According to DFT-HSE06, gamma-sodium molybdate has a calculated E_g^dir of 5.69 eV and a calculated E_gap with SO coupling of 5.66 eV. When Na2MoO4 (Fd-3m) is measured, the optical gap is 4.57 eV (absorption edge from [F(R)hv]^2 plot, UV-Vis diffuse reflectance).
At the DFT-HSE06 level, Li5YO4 in P2/m, monoclinic shows a calculated E_g^dir of 5.94 eV.
According to r2SCAN+rVV10, MgGaTeI2 in R3m has a calculated E_g^dir of 1.86 eV.
At the DFT-HSE06 level, C40H26Br2 in C2, monoclinic shows a calculated E_g^dir of 3.17 eV and a calculated E_gap with SO coupling of 3.05 eV.
According to DFT-HSE06, Ag2Zn2ThSiO4(AsO4)2 in C2/c, monoclinic has a calculated E_g^dir of 3.28 eV.
At the DFT-HSE06 level, AgCrHfS4 in P2/m, monoclinic shows a calculated E_g^dir of 1.79 eV and a calculated E_gap with SO coupling of 1.72 eV.
According to DFT-HSE06, K3PtHS2O6Cl2 in Cmc2_1, orthorhombic has a calculated E_g^dir of 4.61 eV, a calculated E_gap with SO coupling of 4.46 eV and a calculated spin-orbit-corrected direct band-gap energy of 4.47 eV.
According to DFT-HSE06, Rb3TlV2O8 in P-3m1, trigonal has a calculated E_g^dir of 4.06 eV, a calculated E_gap with SO coupling of 4.07 eV and a calculated spin-orbit-corrected direct band-gap energy of 4.07 eV.
At the DFT-HSE06 level, Ba2Ag3US6 in C2/m, monoclinic shows a calculated E_g^dir of 2.06 eV.
At the DFT-HSE06 level, RbLi2P in Pmmn, orthorhombic shows a calculated E_g^dir of 1.51 eV and a calculated E_gap with SO coupling of 1.51 eV.
According to DFT-HSE06, Rb6CeCl8 in Fm-3m, cubic has a calculated E_g^dir of 0.30 eV.
According to DFT-HSE06, erbium bromide (ErBr3) in C2/m, monoclinic (remark: 4f levels left out) has a calculated E_g^dir of 4.96 eV.
According to DFT-HSE06, NaCuHf2Se5 in Cmcm, orthorhombic has a calculated E_g^dir of 1.30 eV, a calculated E_gap with SO coupling of 1.19 eV and a calculated spin-orbit-corrected direct band-gap energy of 1.22 eV.
At the DFT-HSE06 level, Li2PbZrF8 in I-4, tetragonal shows a calculated E_g^dir of 6.79 eV, a calculated E_gap with SO coupling of 6.44 eV and a calculated spin-orbit-corrected direct band-gap energy of 6.51 eV.
According to r2SCAN+rVV10, C12H8MnN6O5 in P-1, triclinic has a calculated E_g^dir of 1.65 eV.
At the DFT-HSE06 level, RbMgPuTe3 in P2_1/m, monoclinic shows a calculated E_g^dir of 1.92 eV.
According to DFT-r2SCAN, cubic barium disilicide has a calculated E_g^dir of 0.18 eV. As measured, BaSi2 (Pnma) has a smallest direct gap of 1.39 eV (film, 500 nm, 295 K, direct absorption edge from photocurrent spectrum).
According to DFT-HSE06, K2NdYS4 in P2/m, monoclinic (remark: 4f levels left out) has a calculated E_g^dir of 3.16 eV.
At the DFT-HSE06 level, Ge5O8(OH)4 in P-1, triclinic shows a calculated E_g^dir of 4.12 eV.
At the DFT-HSE06 level, C4H16B5NO11 in P1, triclinic shows a calculated E_g^dir of 7.26 eV and a calculated E_gap with SO coupling of 7.26 eV.
According to DFT-HSE06, Ge2As3P in Pmm2 has a calculated E_g^dir of 1.66 eV, a density ρ of 4.29 g/cm3 and a decomposition energy (negative if stable) of 30 meV atom⁻¹.
According to DFT-HSE06, C6H8CdCl2N2 in P2_1/m, monoclinic has a calculated E_g^dir of 4.33 eV and a calculated E_gap with SO coupling of 4.21 eV.
At the DFT-HSE06 level, ZnPdF6 in R-3, rhombohedral shows a calculated E_g^dir of 3.87 eV.
At the HSE06+D3 level, Tl2SrSe2 in R-3m, rhombohedral shows a calculated E_g^dir of 1.79 eV, a calculated E_gap with SO coupling of 1.54 eV, a density ρ of 7.19 g/cm3 and a decomposition energy (negative if stable) of 12 meV atom⁻¹.